{"formula": "CaNi5", "sg": "P6/mmm", "xc": "PBEsol", "average volume per atom [Å^3/atom]": 13.2}
{"formula": "manganese nickel antimonide (MnNiSb4)", "sg": "P2/m, #10", "xc": "r²SCAN", "average volume per atom [Å^3/atom]": 22.6}
{"formula": "InAlP2", "sg": "I-42d", "xc": "revTPSS", "average volume per atom [Å^3/atom]": 22.9}
{"formula": "Pb5I2F8", "sg": "R3m", "xc": "r2SCAN+rVV10", "average volume per atom [Å^3/atom]": 19.9}
{"formula": "Hf-Zr-Ti-Ir compound HfZrTiIr", "sg": "Imm2, #44", "xc": "r²SCAN", "average volume per atom [Å^3/atom]": 18.4}
{"formula": "NaLa2TlTe4", "sg": "P2/m", "xc": "AM05", "average volume per atom [Å^3/atom]": 35.8}
{"formula": "La-Ni-Sn compound La2NiSn", "sg": "R3m, #160", "xc": "PBEsol", "average volume per atom [Å^3/atom]": 23.9}
{"formula": "strontium titanium oxide (Sr3Ti2O6)", "sg": "I4/mmm, #139", "xc": "r2SCAN+rVV10", "average volume per atom [Å^3/atom]": 13.8}
{"formula": "LaCoGa3", "sg": "I4mm", "xc": "LAK", "average volume per atom [Å^3/atom]": 19.6}
{"formula": "FeO2", "sg": "P42/mnm", "xc": "r²SCAN", "average volume per atom [Å^3/atom]": 9.8, "measured": "FeO2 (P1): volume 14.21 Å³/atom (diffraction)"}
{"formula": "C11H14ClN3O2S", "sg": "P-1, #2", "xc": "r2SCAN+rVV10", "average volume per atom [Å^3/atom]": 9.6}
{"formula": "cesium potassium hydride (CsK3H4)", "sg": "I4/mmm, #139", "xc": "LDA", "average volume per atom [Å^3/atom]": 22.9}
{"formula": "C18H13ClN2O2", "sg": "P-1, #2", "xc": "r2SCAN+rVV10", "average volume per atom [Å^3/atom]": 9.6}
{"formula": "copper protactinium telluride (Cu2PaTe3)", "sg": "Cmcm, #63", "xc": "vdW-DF-cx", "average volume per atom [Å^3/atom]": 24.6}
{"formula": "Hf-Ti-Mn-Ni compound HfTiMnNi", "sg": "P4mm, #99", "xc": "PBEsol", "average volume per atom [Å^3/atom]": 14.1}
{"formula": "cesium magnesium vanadium fluoride (Cs2MgVF6)", "sg": "Fm-3m, #225", "xc": "r2SCAN+U", "average volume per atom [Å^3/atom]": 15.2}
{"formula": "BaMoS3", "sg": "P21/m", "xc": "r²SCAN", "average volume per atom [Å^3/atom]": 26.1}
{"formula": "Ag2CdGeS4", "sg": "Pna21", "xc": "r²SCAN", "average volume per atom [Å^3/atom]": 23.1}
{"formula": "Ti-Ni compound Ti11Ni4", "sg": "P4_2/mnm, #136", "xc": "r²SCAN", "average volume per atom [Å^3/atom]": 14.8}
{"formula": "yttrium scandium aluminum nitride (Y2Sc2AlN5)", "sg": "R-3m, #166", "xc": "PBEsol", "average volume per atom [Å^3/atom]": 11.8}
{"formula": "yttrium palladium sulfide (Y6PdS4)", "sg": "Cmcm, #63", "xc": "r²SCAN", "average volume per atom [Å^3/atom]": 22.9}
{"formula": "La2Pt7Al12", "sg": "P-6", "xc": "r²SCAN", "average volume per atom [Å^3/atom]": 17.2}
{"formula": "C18H14HgN4S2", "sg": "P-1", "xc": "r2SCAN+rVV10", "average volume per atom [Å^3/atom]": 10.5}
{"formula": "praseodymium bismuth telluride (Pr3BiTe2)", "sg": "Cmmm, #65", "xc": "r2SCAN+rVV10", "average volume per atom [Å^3/atom]": 33.3}